DFT results

- lithium tetraselenophosphate [I-42m]: r²SCAN+D4 volume 22.6 Å³ per atom
- Lu2SnCl2 [P-3m1]: r²SCAN+rVV10 volume 26.6 Å³ per atom
- Sc2BiO [P4/nmm]: r2SCAN volume 18.8 Å³ per atom
- BaCoZn3 [Pm-3m]: r2SCAN volume 21.1 Å³ per atom
- Hg3Zn3Se4Te2 [Cm]: r²SCAN+D3(BJ) volume 27.5 Å³ per atom
- Ba7PdIr8F48 [P1]: r2SCAN volume 14.4 Å³ per atom
- ordered Ir3In0.5Al0.5 [P4/mmm]: HSE12s volume 14.5 Å³ per atom
- BaPbZr2O6 [Pmc21]: r2SCAN volume 14.8 Å³ per atom
- CaSnGeCl6 [P42nm]: r²SCAN+rVV10 volume 28.3 Å³ per atom
- Ba2CuNiGe6 [Amm2], at a pressure of 8 GPa: MACE-MPA-0 (machine-learned potential) volume 19.3 Å³ per atom
- AuInS2 [R-3m]: LDA volume 22.8 Å³ per atom
- Hg3Zn5S6Te2 [P3m1], +0.5% uniaxial strain along [0001]: MACE-MPA-0 (machine-learned potential) volume 25.0 Å³ per atom
- h-BN-type zinc oxide: r2SCAN volume 11.3 Å³ per atom; vs measured: ZnO (P63mc): volume 11.90 Å³/atom (293 K, diffraction)
- ScCuAu4Zn2 [R-3m]: r2SCAN volume 16.2 Å³ per atom
- ZnGa2GeN4 [I-42m]: PET-MAD-S 1.6+D3(BJ) (machine-learned potential) volume 11.2 Å³ per atom
- ScTi5Co6 [Immm]: r2SCAN volume 13.7 Å³ per atom
- SnB2TiS6 [R-3], -0.5% (0001) biaxial strain: TM volume 19.7 Å³ per atom
- BaFeAl3 [Pm-3m]: r2SCAN volume 21.1 Å³ per atom
- SnPTe3 [P21/m]: r2SCAN volume 31.2 Å³ per atom
- Ho2Ni12P7 [P-6]: r2SCAN volume 12.1 Å³ per atom
- TmLa2O4I [P4/mmm]: HSEsol volume 19.0 Å³ per atom
- Na23Ba6Ag [Fm-3m]: r2SCAN volume 42.9 Å³ per atom
- Cr6AlGe [Pm-3]: r2SCAN volume 13.1 Å³ per atom
- Dy2MgTiO6 [P21/c]: PBE0 volume 11.2 Å³ per atom